## Y₂FeCo₂ (space group Immm, no. 71)
DFT-r2SCAN results
formation energy per atom: -0.08 eV/atom

## Sr₃RhCu (space group P2₁/m, no. 11)
DFT-r2SCAN results
formation energy per atom: -0.12 eV/atom

## Ti₃Co₃Al₂ (space group R32, no. 155)
DFT-r2SCAN results
formation energy per atom: -0.31 eV/atom

## Ti2NbSn (space group Cmcm)
DFT-HSE06 results
formation energy per atom: -0.37 eV/atom

## SrNiZn (space group C2/m, no. 12)
DFT-r2SCAN results
formation energy per atom: -0.14 eV/atom

## 2H-PbI₂
r²SCAN+rVV10 results
formation energy per atom: -0.73 eV/atom
observed: formation enthalpy = -175.5 kJ/mol, or -0.6063 eV/atom (standard enthalpy quoted from a thermochemical table)

## Chevrel-phase PbMo₆Se₈
DFT-r2SCAN results
formation energy per atom: -0.61 eV/atom

## In₂GaBSb₄ (space group I-42m, no. 121)
MS1 results
formation energy per atom: 0.10 eV/atom